{"compound": "Al1 Au1 In1", "space_group": "P4/nmm, No. 129", "method": "DFT-r2SCAN", "bulk modulus B [GPa]": 95}
{"compound": "Br2 Ca1 Cl2 Rb2", "space_group": "I4/mmm, No. 139", "method": "DFT-r2SCAN", "bulk modulus B [GPa]": 19}
{"compound": "vanadium(IV) oxide", "space_group": "Pmma, No. 51", "method": "r2SCAN+U", "bulk modulus B [GPa]": 236, "experimental value": "VO2 (monoclinic M1, P21/c): bulk modulus = 213 GPa (300 K, high-pressure powder XRD)"}
{"compound": "PtInBi", "space_group": "F-43m", "method": "DFT-r2SCAN", "bulk modulus B [GPa]": 96}